r2SCAN+U gives Cr3Ti(PO4)6 (P1) an EFG V_zz (Ti) of 1.00 ×10²¹ V/m², an asymmetry parameter of the electric field gradient at Ti of 0.37, an abs(C_Q) for Ti of 5.94 MHz and a highest-frequency Ti NQR line of 1.26 MHz. r2SCAN gives EuMg2 (P63/mmc) a shear modulus G of 20.5 GPa, a Young's modulus of 49.8 GPa, a negative ratio of transverse to axial strain of 0.21, a mass per unit volume of 3.81 g/cc, a bulk modulus under hydrostatic loading of 28.8 GPa and a universal elastic anisotropy index of 0.07. r2SCAN+rVV10 predicts that La3AuGeSe7 (P63) has an electron effective mass for density of states calculations of 1.0 m0, an effective conduction band density of states (300 K) of 2.5e+19 cm⁻³, an E_CB2 − E_CB1 of 0.33 eV, an effective hole mass of 1.1 m0, a valence-band density-of-states effective mass of 2.0 m0 and a hole effective density of states (Nv) at 300 K of 6.9e+19 cm⁻³. r2SCAN predicts that ScPt2 (Pnma) has a wavelength of the dip in R(λ) of 420 nm and a reflectance at the dip of 46 %. r2SCAN predicts that Pr3ScCo8Sb8 (P4/mmm) has a K_0 of 102 GPa. r2SCAN+rVV10 shifted to the HSE06 gap predicts that C34H20CaO8 (P-1) has an index of refraction at 41° to the a-axis for a wavelength of 589 nm of 1.54, a real part of the refractive index at 589 nm with the electric field 38° off the b axis of 1.83 and a refractive index n for 589 nm light polarised at 20° to the c axis of 1.98. r2SCAN predicts that Li3PdNp2S6 (C2/m) has a net spin moment of 0.00 μ_B/atom. r2SCAN+rVV10 predicts that Rb3CaCe3S8 (R-3m) has a magnetization of 0.026 T and a spin polarization at the Fermi level of 100 %. r2SCANh predicts that ferroelectric LiTaO3 (R3c) (on the r2SCAN structure) has a calculated VBM–CBM gap of 5.21 eV. When LiTaO3 (R3c) is measured, the band gap is 4.53 eV (powder, diffuse reflectance). r2SCAN+SOC gives holes in Ca3LaP2N (Immm) (remark: The undoped crystal's own electrons and holes change the coefficient by 10 μV/K or more up to 10¹⁸ per cm³ at 900 K, and the second set's often at heavier doping and lower temperature too. Those values hang on the gap, and on giving electrons and holes the same relaxation time. r2SCAN usually makes a gap too narrow. HSE06 gives these bands a gap of 1.41 eV) a maximum PF/τ at 300 K of 15 ×10¹⁰ W/(m K² s), a maximum PF/τ at 600 K of 39 ×10¹⁰ W/(m K² s) and a maximum PF/τ at 900 K of 58 ×10¹⁰ W/(m K² s). HSE06 predicts that BaAg2SiSe4 (I-42m) has a cell length a of 7.093 Å, a lattice parameter c of 8.408 Å, a mass per unit volume of 5.473 g/cc and a mean distance to the closest neighbouring atom of 2.522 Å. As measured, it has a = 7.066, c = 8.233 Å (tetragonal) and a density of 5.631 g/cm³ (tetragonal, calculated from X-ray cell). r2SCAN gives SrCaPd2Zn (Imm2) a mean atoms-in-molecules (AIM) charge on Sr of 1.28 e, a mean atoms-in-molecules (AIM) charge on Ca of 1.35 e, a mean atoms-in-molecules (AIM) charge on Pd of -1.22 e and a mean atoms-in-molecules (AIM) charge on Zn of -0.19 e. r2SCAN+rVV10 predicts that the C14H16CuN6S2(110) surface (Cmc21) (top layer H, then H (out of H2S), C, 2 H, N, HS (out of H2S) and 2 C, from the bulk band edges) has a surface electron affinity (EA) of 3.79 eV. HSE06 gives ZnInGaSnN4 (Pm) a calculated VBM–CBM gap of 0.63 eV. r2SCAN+rVV10 predicts that C4H2Ag2O4 (P21/c) has a n(O 2p) per atom summed over filled states of 4.7 and an occupied O 2p band centre relative to the VBM of -4.15 eV. r2SCAN predicts that Cu4Ag (Pmmn) has a plasma energy of 8.39 eV, a Fermi-surface rms average of v_F of 11.1 ×10⁵ m/s, an electrical resistivity times electron MFP of 7.92 ×10⁻¹⁶ Ω m², a minimum plasma energy ħω_p of 8.04 eV, a largest principal value of ω_p of 8.62 eV and a ρ_0λ along the best axis of 7.48 ×10⁻¹⁶ Ω m². HSE06 gives interstitial H in Mg2SeS (R-3m) a (+/−) thermodynamic transition level above the valence band edge of 2.11 eV and a (+/−) thermodynamic transition level below the conduction band edge of 0.79 eV. HSE06 gives Ga on Hf's site next to a vacancy of O in HfZrO4 (Pc) (an ordered alloy) a (2+/+) thermodynamic transition level above the valence band edge of 0.50 eV, a (2+/+) thermodynamic transition level below the conduction band edge of 5.08 eV, a (+/−) thermodynamic transition level above the valence band edge of 3.73 eV, a (+/−) thermodynamic transition level below the conduction band edge of 1.86 eV, a (−/2−) thermodynamic transition level above the valence band edge of 5.10 eV and a (−/2−) thermodynamic transition level below the conduction band edge of 0.48 eV. r2SCAN+rVV10 and r2SCAN predicts that TlBiSe2 (R-3m) has a frequency of the most intense IR-active phonon of 65 cm⁻¹, an I_IR of the strongest band of 1545 km/mol, a sum of IR intensities of 2008 km/mol and a maximum polar LO phonon wavenumber of 160 cm⁻¹. r2SCAN gives Re3Ni (Pm-3m) a shear modulus G of 164 GPa and a Young's modulus of 427 GPa. r2SCAN predicts that melilite-type Dy2Be2GeO7 has a 11 component of the elastic stiffness tensor in Voigt notation of 298 GPa, a 12 component of the elastic stiffness tensor in Voigt notation of 130 GPa, a 13 component of the elastic stiffness tensor in Voigt notation of 94.5 GPa, a 33 component of the elastic stiffness tensor in Voigt notation of 294 GPa, a 44 component of the elastic stiffness tensor in Voigt notation of 79.1 GPa and a 66 component of the elastic stiffness tensor in Voigt notation of 105 GPa. r2SCAN+U predicts that AgFeSi2O6 (C2/c) has a 11 component of the elastic stiffness tensor in Voigt notation of 206 GPa, a 12 component of the elastic stiffness tensor in Voigt notation of 97.9 GPa, a 13 component of the elastic stiffness tensor in Voigt notation of 73.1 GPa, a 22 component of the elastic stiffness tensor in Voigt notation of 217 GPa, a 23 component of the elastic stiffness tensor in Voigt notation of 103 GPa and a 33 component of the elastic stiffness tensor in Voigt notation of 268 GPa. r2SCAN+U predicts that MgNi4CoO8 (P-1) has a calculated minimum direct energy gap of 1.44 eV. HSE06 predicts that BaSb2Te4 (Fdd2) has a calculated minimum direct energy gap of 1.58 eV, a calculated band-gap energy (incl. SOC) of 1.21 eV and a calculated E_g^dir (with SOC) of 1.33 eV.